DFT results

At the r²SCAN level, Ba₃ZnO₄ in Pnma shows an enthalpy of formation of -2.4 eV atom⁻¹. According to r²SCAN, Sr2BeHfS5 in Cmc21 has a valence-band separation Ev1 − Ev2 of 0.00 eV. According to r²SCAN, LaRh₃Sn₂ in P6/mmm has a La-5d N(EF) per eV per La atom of 0.51, a La-4f N(EF) per eV per La atom of 0.050, a Rh-4d N(EF) per eV per Rh atom of 0.31, a Sn-5s N(EF) per eV per Sn atom of 0.053 and a Sn-5p N(EF) per eV per Sn atom of 0.32. At the r²SCAN level, SiB₃ in Imma shows a band gap Eg neglecting spin-orbit coupling (r2SCAN) of 1.54 eV. Experiment gives SiB3 (Imma) a band gap of 2.0 eV (diffuse reflectance). According to BLYP, NdB6 in Pm-3m has an incompressibility of 166 GPa. In experiments on it, the bulk modulus is 205 GPa (200 K, from elastic constants). According to LDA, InAl₂PAs₂ in I-4m2 has a frequency of the lowest Γ-point optical mode (negative values denote imaginary frequencies) of 64.36 1/cm. At the SevenNet-l3i5+D3(BJ) (machine-learned potential) level, NaBaHfNbO₆ in F-43m shows an incompressibility of 173 GPa. At the LDA level, LiYS2 in I41/amd shows an average volume per atom of 19 A^3/atom. At the rMS-RPBEl level, Al₂BP₂As in P3m1 (-0.5% (10-10) biaxial strain) shows a calculated VBM–CBM gap of 1.3 eV. At the r²SCAN level, GdFe₄Al₈ in I4/mmm shows a relative change in magnetic moment per unit volumetric strain, (dM/M)/(dV/V) of 0.84 and a bulk modulus (K) of 117 GPa. According to optB88-vdW, C28H24N2O4S4 in P-1 (at 1 GPa) has a calculated VBM–CBM gap of 1.0 eV. At the r²SCAN level, Y4GaGeN in Cmcm shows a small-sphere absorption in water over the 400–700 nm range of 19 μm²/μm³ and a small-sphere absorption in water over the 700–1350 nm range of 5.3 μm²/μm³. According to r²SCAN, the 99Ru Mössbauer spectrum of Y3Ru4Si12 in Cmce has an average isomer shift relative to Ru metal of -0.28 mm/s. At the r²SCAN level, SrCa2PdN in P4/mmm shows an abs(CQ) for Ca of 11.4 MHz, a highest nuclear quadrupole resonance frequency of calcium of 2.44 MHz, an EFG tensor eigenvalue Vzz for N of 0.50 ×10²¹ V/m², a (Vxx − Vyy)/Vzz at the N site of 0.00, an abs(CQ) for N of 0.246 MHz and a highest nuclear quadrupole resonance frequency of nitrogen of 0.184 MHz. At the r²SCAN level, NbV₅Sb₂ in P-4m2 shows a N(EF) with SOC of 0.40 per eV per atom. According to r²SCAN, the ScSnSbO₆(010) surface in Cmmm has a surface ionization potential of 7.6 eV. At the r²SCAN level, La₃Ti₂O₄N₃ in I-4m2 shows an average volume per atom of 13 A^3/atom. According to r²SCAN, RhRuF₆ in R-3 has an electron effective mass in the ab plane of 24 m_e. According to r2SCAN+rVV10, Cs₅CuO₂Se in P4/mmm has an incompressibility of 23 GPa. At the r²SCAN level, AgAuAl₂O₄ in P-6m2 (at a temperature of 600 K) shows a lattice thermal conductivity of 16 W/mK, a monoisotopic lattice thermal conductivity of 16 W/mK, a κph with boundary scattering for 100 nm grains of 12 W/mK, a lattice thermal diffusivity of 4.5 mm²/s, a volumetric heat capacity at constant volume of 3.43 MJ/(m³ K) and a heat-capacity-weighted anharmonic linewidth-to-frequency ratio in percent of 2.0. At the r2SCAN+rVV10 level, a-Ge–As–Se (20 at.% Ge, 30 at.% As and 50 at.% Se) (remark: a learned potential made the glass; this method failed its lab check; its conductivities tend to be low) shows an Allen-Feldman thermal conductivity at 600 K of 0.154 W/mK. At the r2SCAN+rVV10 shifted to the HSE06 gap level, gibbsite Al(OH)₃ shows a photon energy at which the direct absorption coefficient reaches 1 μm⁻¹ of 7.37 eV, a calculated excess of the optical onset over the energy gap of 0.05 eV, a photon energy at which the direct absorption coefficient reaches 10 μm⁻¹ of 8.09 eV, an α_direct at λ = 589 nm of 0.00 per μm and a maximum theoretical PV efficiency for a 0.5-micrometer-thick absorber (direct absorption only) of 0.0 %. At the r2SCAN+SOC level, electron transport in C₁₄H₁₆N₁₄Zn in C2/m shows a S (900 K, doping 1e+18 cm⁻³) of -709 μV K⁻¹, a S (900 K, doping 1e+19 cm⁻³) of -511 μV K⁻¹, a S (900 K, doping 1e+20 cm⁻³) of -313 μV K⁻¹ and a S (900 K, doping 1e+21 cm⁻³) of -119 μV K⁻¹. At the r2SCAN+rVV10 level, CsCeS2 in R-3m shows an effective valence band density of states (300 K) of 2.4e+21 per cm³, a splitting between the top valence band and the next same-spin band of 2.05 eV and an energy separation between the spin-up and spin-down valence-band maxima of 2.07 eV. According to HSE06+SOC, valence-band holes in BaRh₂Ge₂ in I4/mmm has a (PF/τ)_max (300 K) of 0.093 ×10¹⁰ W/(m K² s), a (PF/τ)_max (600 K) of 0.28 ×10¹⁰ W/(m K² s) and a (PF/τ)_max (900 K) of 0.45 ×10¹⁰ W/(m K² s). At the r²SCAN level, Y2MoSiO8 in I-4 shows a highest linear electro-optical (Pockels) coefficient of 3.52 pm/V, a largest EO figure of merit n³r of 31.0 pm/V and a maximum electro-optic figure of merit n³r/ε (ε along the field) of 2.00 pm/V. According to r²SCAN, chenite Pb₄Cu(SO₄)₂(OH)₆ has a root-mean-square displacement of Pb along one axis at 298 K of 0.116 Å, a root-mean-square displacement of Cu along one axis at 298 K of 0.108 Å, a root-mean-square displacement of H along one axis at 298 K of 0.176 Å, a root-mean-square displacement of S along one axis at 298 K of 0.113 Å and a root-mean-square displacement of O along one axis at 298 K of 0.137 Å. According to HSE, LiYOSe in R3m has a calculated VBM–CBM gap of 3.0 eV. According to r²SCAN, Hf3Mn4Si4 in Immm has an enthalpy of formation of -0.6 eV atom⁻¹. At the r2SCAN+U and HSE06 level, InCrMo₂O₈ in P-3m1 (remark: has imaginary modes) shows a highest polar LO phonon frequency of 970 1/cm. At the r²SCAN level, Sc4Co4Ga in C2/m shows a magnetic moment of 0.0 μ_B/atom. At the HSE06+SOC level, electrons in Zn2TeSe in P3m1 shows a S (600 K, doping 1e+18 cm⁻³) of -340 μV K⁻¹, a S (600 K, doping 1e+19 cm⁻³) of -159 μV K⁻¹ and a S (600 K, doping 1e+20 cm⁻³) of -49 μV K⁻¹.